Q: What does r2SCAN give for ZnBa4 in Pm-3m?
A: The volume is 59.5 Å³/atom.

Q: What does r²SCAN+U+rVV10 give for TiPb2CsCl8 in P-1?
A: The formation energy is -1.71 eV/atom.

Q: What does HSE06 give for InAuZr in P6_3mc (remark: without LO-TO splitting)?
A: The highest zone-center phonon frequency is 186 cm-1.

Q: What does HSE06 give for In substituting for Cd (In_Cd) in ordered Cd0.5Zn0.5Se in I-42d?
A: The transition level above valence band (+1/0) is 1.88 eV and the transition level below conduction band (+1/0) is 0.02 eV.

Q: What does r²SCAN+rVV10 give for RhNb9S20 in P-1?
A: The net magnetic moment is 0.00 μB/atom.

Q: What does HSE06 give for W substituting for Ga (W_Ga) in a-O-In-Ga-Zn (14.3 at.% In, 14.3 at.% Ga and 14.3 at.% Zn, balance O) (average over sites) (remark: this method missed its lab check; a learned potential made the glass; only 3 of 6 sites gave a value)?
A: The vertical level above valence band (charge +1 to +2) is 1.48 eV and the vertical level below conduction band (charge +1 to +2) is 1.22 eV.

Task: estimate the r2SCAN result for PdIrTi2 in P4/mmm.
Answer: reflectance (450 nm) 52 %, reflectance (550 nm) 49 %, reflectance (633 nm) 55 % and reflectance (650 nm) 57 %

Q: What does optB86b-vdW give for CuPt2 in P-3m1?
A: The computed band gap is 0.00 eV.

Task: estimate the HSE06 result for Nb7Ta2 in C2/m.
Answer: density of states within about 0.4 eV of the Fermi level 1.135 states/eV per atom

Q: What does HSE06+D3(BJ) give for C5H13N3O3 in P-1 (+2% (001) biaxial strain) (remark: doubtful)?
A: The mean electron effective mass is 5.89 m_e.

Task: estimate the r2SCAN result for Co2Si in Pnma.
Answer: density 7.74 g/cm³, energy above competing phases 4 meV/atom, cohesive energy 5.02 eV/atom and states at Fermi level 0.47 per eV per atom
In experiments on it, the density is 7.46 g/cm³ (X-ray).

Task: estimate the r2SCAN result for Zn5Se4S in R3m.
Answer: volume 22.1 Å³/atom

Task: estimate the r2SCAN result for Al3Ga4Ag2 in C2/m.
Answer: field gradient Vzz (Ag) 5.32 ×10²¹ V/m² and field gradient's asymmetry (Ag) 0.41

Task: estimate the r2SCAN result for Ni9Ti2As in P4/mmm.
Answer: permittivity at 633 nm (ε1) -2.2 and permittivity at 633 nm (ε2) 33

Task: estimate the r2SCAN result for Zn2Au10La in Fmmm.
Answer: states at Fermi level with spin-orbit coupling 0.28 per eV per atom

Q: What does r²SCAN+rVV10 give for RuK2Br6 in C2/m?
A: The energy above hull is 0.0 meV/atom, the cohesive energy is 3.06 eV/atom and the density is 4.13 g/cm³.

Task: estimate the r²SCAN+rVV10 result for a statistically disordered mixed crystal of Eu0.167Bi1.833Te3 in R-3m.
Answer: mixing energy -1.8 meV/atom, interaction parameter -0.058 eV per shared site, density 7.51 g/cm³ and volume above Vegard's law -0.4 %

Q: What does HSE06 give for ZnP2 in P41212?
A: The computed least direct gap is 2.25 eV.
Experimentally, ZnP2 (P41212) has a smallest direct gap of 2.46 eV (optical spectra).

Task: estimate the r2SCAN result for PaCo3P in I4mm.
Answer: electrons per atom (filled shells, Pa 6d) 3.4, band centre from the Fermi level (filled shells, Pa 6d) -3.23 eV, electrons per atom (filled shells, Pa 5f) 1.7, band centre from the Fermi level (filled shells, Pa 5f) -1.48 eV, electrons per atom (filled shells, Co 3d) 7.9 and band centre from the Fermi level (filled shells, Co 3d) -1.96 eV

Task: estimate the r²SCAN+rVV10 result for a-Zr0.79Ti0.21Ox (remark: a learned potential made the glass; this method failed its lab check; its conductivities tend to be low).
Answer: Allen-Feldman thermal conductivity (600 K) 1.28 W/(m K)

Task: estimate the r²SCAN+rVV10 with HSE06 band edges result for InGaP2(100) [zincblende (110)] on aluminum titanate (010).
Answer: valence offset (film less substrate) 3.36 eV and conduction offset (film less substrate) 0.42 eV

Q: What does HSE06 give for BeHgSiGeAs4 in I-4 (1 + 1 superlattice)?
A: The computed band gap is 1.11 eV.

Q: What does r²SCAN+rVV10 with HSE06 band edges give for SrZrN2(10-14) on strontium fluoride (110)?
A: The valence offset (film less substrate) is 5.65 eV and the conduction offset (film less substrate) is -2.27 eV.

Q: What does r²SCAN+rVV10 give for a-Ti0.67W0.24Si0.09O2.24 (remark: a learned potential made the glass; this method failed its lab check; its conductivities tend to be low)?
A: The Allen-Feldman thermal conductivity (600 K) is 0.959 W/(m K).

Q: What does r²SCAN+rVV10 give for Fd-3m YIr2(110) on I-42d ZnSnSb2(110) (remark: this method failed a lab check: work of separation)?
A: The work of separation is 2.64 J/m².

Q: What does r2SCAN give for MnZnO2 in Pna2_1?
A: The bulk modulus is 135 GPa.

Task: estimate the r²SCAN+SOC result for mobile holes (h⁺) in Au2SrF8 in I422 (remark: The holes are so heavy that they may hop rather than move in bands, which the calculation assumes).
Answer: Seebeck coefficient at 900 K (doping 1e+18 per cm³) 864 μV/K, Seebeck coefficient at 900 K (doping 1e+19 per cm³) 665 μV/K, Seebeck coefficient at 900 K (doping 1e+20 per cm³) 467 μV/K and Seebeck coefficient at 900 K (doping 1e+21 per cm³) 266 μV/K

Q: What does r2SCAN give for TaAgBa2O5 in P2_1/m?
A: The density is 6.92 g/cm³, the energy above competing phases is 37 meV/atom and the cohesive energy is 5.93 eV/atom.

Task: estimate the strained cells' levels (r²SCAN, without spin-orbit coupling) result for ZnCu2GeTe2S2 in P1 (temperature: 300, bands: hse06, carriers: electrons, doping: 19).
Answer: electrons' deformation potential 5.0 eV

Task: estimate the r2SCAN result for YCuSeS in P3m1.
Answer: strongest infrared line 227 cm-1, strongest infrared line's intensity 609 km/mol, total infrared intensity 1277 km/mol and highest polar longitudinal frequency 345 cm-1

Q: What does r²SCAN+D3(BJ) give for ordered Ga0.625Al0.375Te0.125Se0.875 in P3m1 (-2.25% (0001) biaxial strain)?
A: The lowest optical phonon at the zone centre (negative if imaginary) is 12.01 cm⁻¹.

Q: What does PBEsol give for ordered Sc2Se2.5S0.5 in Pm?
A: The lowest optical phonon at the zone centre (negative if imaginary) is 64.22 cm⁻¹.